Computed values

Within DFT (r2SCAN), C2FeSc [P4/nmm, tetragonal] is found to have a vibrational free energy (50 K) of 76 meV/atom, a vibrational free energy (100 K) of 75 meV/atom, a vibrational free energy (200 K) of 68 meV/atom, a vibrational free energy (298 K) of 54 meV/atom, a vibrational free energy (600 K) of -23 meV/atom and a vibrational free energy (1000 K) of -180 meV/atom.
Al23Ti14.1O62.8 glass was studied in r2SCAN+rVV10 (remark: a learned potential made the glass), where its harmonic heat capacity (500 K) equals 0.920 J/(g K) and its harmonic heat capacity (600 K) equals 0.964 J/(g K).
Within HSE06 + SOC, n-type conduction in GeLiNbO5 [Pnma, orthorhombic] is found to have a Seebeck coefficient at 300 K (doping 1e+18 per cm³) of -682 μV/K, a Seebeck coefficient at 300 K (doping 1e+19 per cm³) of -484 μV/K, a Seebeck coefficient at 300 K (doping 1e+20 per cm³) of -285 μV/K and a Seebeck coefficient at 300 K (doping 1e+21 per cm³) of -92 μV/K.
Al3Cu2Ti [Cmmm, orthorhombic] was studied in DFT (r2SCAN), where its mean Bader basin volume (Ti) equals 11.7 Å³, its mean Bader basin volume (Cu) equals 16.6 Å³ and its mean Bader basin volume (Al) equals 13.2 Å³.
Cu2Ta4O11 [P21/c] was studied in r2SCAN+U, where its density equals 8.16 g/cm³ and its energy above competing phases equals 21 meV/atom.
Experimentally, GdAlO3 (Pnma) has a bulk modulus of 203 GPa. gadolinium orthoaluminate (GdAlO3) [Imma, orthorhombic] was studied in DFT (r2SCAN), where its gap slope with pressure equals 10.7 meV/GPa, its calculated gap slope with log volume equals -2.22 eV, its calculated least direct gap slope with log volume equals -2.43 eV, its log moment slope with log volume equals 0.02 and its hydrostatic bulk modulus equals 206 GPa.
Within SevenNet-0 (machine-learned potential), B20 GeRu [P213, cubic] is found to have a lowest optical phonon at the zone centre (negative if imaginary) of 65.03 cm⁻¹.
Within DFT (r2SCAN), BIr2LaZn2 [P4/mmm, tetragonal] is found to have a shear modulus of 97.8 GPa, a Young's modulus of 242 GPa, a Poisson ratio of 0.24, a density of 11.2 g/cm³, a hydrostatic bulk modulus of 151 GPa and a universal anisotropy index of 0.45.
Within PBEsol+DMFT, AsLaORh [P4/nmm, tetragonal] is found to have a largest lasting moment of a d shell in the paramagnet of 0.133 μB, a largest instantaneous moment of a d shell of 1.206 μB and a mass enhancement of the quasiparticles of 1.138.
strontium selenate (SrSeO4) [Cmcm, orthorhombic] (at 300 K) was studied in DFT (r2SCAN), where its frequency below which heat is carried (90%) equals 131 cm-1.
RbZn(HSeO3)2Br [P2/c] (at 300 K) was studied in DFT (r2SCAN), where its lattice thermal conductivity (a) equals 1.4 W/(m K) and its lattice thermal conductivity (c) equals 1.5 W/(m K).
F8Na3W [C2/c, monoclinic] was studied in r2SCAN+U, where its magnetisation equals 0.080 T.
Within DFT (r2SCAN), CuLaMgS3 [P21/m, monoclinic] is found to have an electron mass (at 5° from a) of 0.40 m_e, an electron mass (along b) of 0.52 m_e and an electron mass (at 5° from the normal to the ab plane) of 1.4 m_e.
Sc substituting for Ti (site 1 of 3) in Ti5Ta3C4 [R3m] (1 in 20) was studied in r2SCAN+SOC (remark: doubtful), where its substitution energy equals 0.40 eV.
Within DFT (r2SCAN), the Be2Ni5Ta (112) surface [P4/mmm, tetragonal] (no spin) is found to have a surface energy of 2.22 J/m2.
AgScTe4V2 [P21/m, monoclinic] was studied in hybrid DFT (HSE06), where its calculated band gap equals 1.53 eV.
Within DFT (r2SCAN), P2RhS3Y6 [C2/m, monoclinic] is found to have a field gradient Vzz (Rh) of 5.34 ×10²¹ V/m², a field gradient's asymmetry (Rh) of 0.51, a field gradient Vzz (P) of 0.72 ×10²¹ V/m² and a field gradient's asymmetry (P) of 0.03.
Within r2SCAN+rVV10, K2AuI5 [C2/m] is found to have a mean electron effective mass of 0.16 m_e.
Free holes in Cd2Sb2Sr [P-3m1, trigonal] was studied in r2SCAN + SOC (remark: The undoped crystal's own electrons and holes change the coefficient by 10 μV/K or more up to 10¹⁸ per cm³ at 300 K, up to 10¹⁹ at 600 K and up to 10¹⁹ at 900 K, and the second set's often at heavier doping and lower temperature too. Those values, of which some even have their sign reversed, hang on the gap, and on giving electrons and holes the same relaxation time. r2SCAN usually makes a gap too narrow. HSE06 gives these bands a gap of 0.40 eV), where its Seebeck coefficient at 900 K (doping 1e+18 per cm³) equals -83 μV/K, its Seebeck coefficient at 900 K (doping 1e+19 per cm³) equals 32 μV/K and its Seebeck coefficient at 900 K (doping 1e+20 per cm³) equals 170 μV/K.
Cs3F8Po [I-42m, tetragonal] was studied in DFT (r2SCAN), where its net spin moment (with spin-orbit coupling) equals 0.99 μB per formula unit.
Within r2SCAN+rVV10, SiN:H glass (63 at.% Si, 22 at.% N and 15 at.% H, mass density 2.048 g cm⁻³) (remark: a learned potential made the glass) is found to have a Young's modulus of 89.575 GPa, a mean coordination of 3.680, a mean bond length of 2.120 Å, a formation energy of -0.204 eV/atom and a pressure of -3.303 GPa.
GeNaNbO5 [P21/c, monoclinic] was studied in r2SCAN shifted to the HSE06 gap, where its refractive index at long wavelengths equals 1.91, its electronic permittivity equals 3.64, its refractive index at 589 nm equals 1.95, its birefringence at long wavelengths equals 0.078, its birefringence at 589 nm equals 0.085 and its Abbe number equals 31.
Experiment gives unstrained YNbO4 (C2/c) a band gap of 4.1 eV (powder, absorption edge and luminescence excitation). Within BLYP, tetragonal YNbO4 [I41/a] (+1.5% uniaxial strain along [001]) is found to have a calculated band gap of 3.82 eV.
Al4Ca2InZn3 [P-4m2, tetragonal] was studied in DFT (r2SCAN), where its states at the Fermi level per eV per atom of its element (Ca 3d) equals 0.30, its states at the Fermi level per eV per atom of its element (Zn 3d) equals 0.011, its states at the Fermi level per eV per atom of its element (In 5s) equals 0.025, its states at the Fermi level per eV per atom of its element (In 5p) equals 0.20 and its states at the Fermi level per eV per atom of its element (Al 3p) equals 0.36.